First-principles data

Q: What does DFT (r2SCAN) give for Al<sub>2</sub>Pd<sub>6</sub>La<sub>3</sub> in Im-3m?
A: The ΔE<sub>f</sub> is -0.86 eV per atom.

Task: estimate the DFT (r2SCAN) result for ordered Y<sub>2</sub>Ga<sub>0.5</sub>Al<sub>0.5</sub> in C2/c.
Answer: EFG V<sub>zz</sub> (Ga) 8.81 ×10²¹ V/m², Ga quadrupolar coupling constant C<sub>Q</sub> (absolute value) 36.4 MHz and highest Ga NQR frequency 18.2 MHz

Task: estimate the r2SCAN+rVV10 result for Ni3Si2 in R-3m.
Answer: ΔE<sub>f</sub> -0.47 eV per atom
When Ni3Si2 (Cmc21) is measured, the formation enthalpy is -0.472 eV/atom (thermochemical value of Oelsen and Samson-Himmelstjerna).

Q: What does DFT (r2SCAN) give for Cd<sub>2</sub>GeAs<sub>4</sub> in Pnma (at T = 600 K)?
A: The cutoff frequency for 50% of the phonon heat transport is 25 cm⁻¹ and the cutoff frequency for 90% of the phonon heat transport is 67 cm⁻¹.

Task: estimate the r2SCAN+rVV10 result for non-crystalline Ti<sub>15</sub>Ta<sub>11.1</sub>Al<sub>6.5</sub>O<sub>67.4</sub> (remark: a learned potential made the glass).
Answer: density 5.282 g/cm3, Young's modulus 99.715 GPa, mean cation coordination number 5.322, mean bond length ⟨d⟩ 1.920 Å and formation energy per atom -3.154 eV per atom

Q: What does r2SCAN+rVV10 give for BaSr2In2Sb4 in C2/m?
A: The EFG V<sub>zz</sub> (Ba) is 4.51 ×10²¹ V/m², the EFG asymmetry (Ba) is 0.39, the Ba quadrupolar coupling constant C<sub>Q</sub> (absolute value) is 25.8 MHz, the highest Ba NQR frequency is 13.2 MHz, the EFG V<sub>zz</sub> (Sr) is 2.33 ×10²¹ V/m² and the EFG asymmetry (Sr) is 0.06.

Task: estimate the r2SCAN+rVV10 result for RhBa<sub>6</sub>Te<sub>2</sub>I<sub>3</sub> in C2/m.
Answer: ΔE<sub>f</sub> -1.57 eV per atom

Task: estimate the r2SCAN with HSE06 band edges result for a Ga-on-Zn antisite defect (Ga<sub>Zn</sub>) in zinc selenogallate (ZnGa<sub>2</sub>Se<sub>4</sub>) in P-42m (at the allowed chemical potentials that minimize its formation energy).
Answer: defect formation energy ΔH<sub>D</sub>,q (q = +1, E<sub>F</sub> = E<sub>V</sub>) -1.31 eV, defect formation energy ΔH<sub>D</sub>,q (q = 0, E<sub>F</sub> = E<sub>V</sub>) 0.84 eV and defect formation energy ΔH<sub>D</sub>,q (q = -1, E<sub>F</sub> = E<sub>V</sub>) 3.60 eV

Q: What does DFT (r2SCAN) give for AgSiBO<sub>4</sub> in I-4 (at T = 300 K)?
A: The lattice thermal conductivity κ<sub>L</sub> of an individual 100 nm crystallite along the a axis is 6.1 W/m-K, the lattice thermal conductivity along the b axis within a single 100 nm grain is 6.1 W/m-K and the c-axis lattice thermal conductivity of a single 100 nm grain is 4.7 W/m-K.

Task: estimate the hybrid DFT (HSE06) result for RbSiH<sub>5</sub> in Ima2.
Answer: computed band gap 3.32 eV

Task: estimate the DFT (r2SCAN) result for the ordered Zr<sub>0.5</sub>Ti<sub>0.5</sub>N(100) surface in P4/mmm (top layer a half layer of ZrN, then TiN).
Answer: change in distance of the outermost Zr atoms from the slab midplane on relaxation -0.18 Å and change in distance of the outermost N atoms from the slab midplane on relaxation -0.14 Å

Q: What does DFT (r2SCAN) give for Sr2Pd in Pnma?
A: The imaginary part of the interband dielectric function at 0.5 eV is 45, the imaginary part of the interband dielectric function at 0.75 eV is 37, the imaginary part of the interband dielectric function at 1 eV is 36, the imaginary part of the interband dielectric function at 1.25 eV is 31, the imaginary part of the interband dielectric function at 1.5 eV is 19 and the imaginary part of the interband dielectric function at 2 eV is 8.0.

Q: What does DFT (r2SCAN) give for ZnAgF<sub>6</sub> in P-31c?
A: The energy above hull (E<sub>hull</sub>) is 7 meV per atom, the cohesive energy (E<sub>coh</sub>) is 2.76 eV per atom and the density is 4.79 g/cm3.

Task: estimate the DFT (r2SCAN) result for MgSbAsO<sub>6</sub> in P-31c (at T = 600 K).
Answer: third-order force as a percentage of the second-order force for classical thermal displacements 16, percent of heat-carrying phonon scattering due to four-phonon processes 7 and wave-like tunneling share of κ<sub>L</sub> in percent 9

Q: What does DFT (r2SCAN) give for AlAu<sub>3</sub>Cu<sub>4</sub> in Immm (remark: metallic, and in good metals electrons carry most of the heat)?
A: The B/G ratio is 3.57, the longitudinal sound velocity v<sub>L</sub> is 4.09 km/s, the transverse wave speed c<sub>T</sub> is 1.85 km/s, the v<sub>m</sub> is 2.08 km/s, the T<sub>D</sub> is 257 K and the minimum phonon thermal conductivity is 0.74 W/m-K.

Task: estimate the DFT (r2SCAN) result for Ti3Mn5Al in Ama2 (remark: the magnetic order is undecided).
Answer: net magnetic moment μ 0.43 μB/atom

Q: What does DFT (r2SCAN) give for aluminum orthophosphate (AlPO<sub>4</sub>) in Pm?
A: The ΔE<sub>f</sub> is -2.79 eV per atom.
Experimentally, AlPO4 (phase not stated) has a formation enthalpy of -1733.8 kJ/mol (single crystal, 298 K).

Task: estimate the DFT (r2SCAN) result for BaFe2Ga3 in Cmcm.
Answer: shortest Fe–Ga bond length 2.52 Å and shortest Ba–Ga bond length 3.33 Å

Task: estimate the DFT (r2SCAN) result for rubidium hexafluoroarsenate(V) (RbAsF<sub>6</sub>) in R-3m.
Answer: energy above hull (E<sub>hull</sub>) 14 meV per atom, cohesive energy (E<sub>coh</sub>) 3.75 eV per atom and density 3.60 g/cm3

Q: What does WC give for fergusonite lanthanum orthoniobate (uniaxially strained by +1.6% along [001], zero transverse strain)?
A: The strain energy is 2.456 meV per atom and the stress along the uniaxial loading direction (positive for tension) is 3.536 GPa.

Q: What does DFT (r2SCAN) give for Ba2CePaO6 in Fm-3m?
A: The net magnetic moment μ is 0.10 μB/atom.

Task: estimate the DFT (r2SCAN) result for Sn<sub>3</sub>MoV<sub>12</sub> in Pmmm.
Answer: average QTAIM atomic volume of V 12.6 Å^3, average QTAIM atomic volume of Mo 20.3 Å^3 and average QTAIM atomic volume of Sn 22.0 Å^3

Q: What does DFT (r2SCAN) give for Sc2In2S in R-3m?
A: The EFG V<sub>zz</sub> (Sc) is -0.21 ×10²¹ V/m², the EFG asymmetry (Sc) is 0.00, the Sc quadrupolar coupling constant C<sub>Q</sub> (absolute value) is 1.14 MHz, the highest Sc NQR frequency is 0.244 MHz, the EFG V<sub>zz</sub> (In) is -23.8 ×10²¹ V/m² and the EFG asymmetry (In) is 0.00.

Task: estimate the DFT (r2SCAN) result for PtPd<sub>6</sub>Mg<sub>3</sub> in P2<sub>1</sub>/m.
Answer: N(E<sub>F</sub>) 0.50 per eV per atom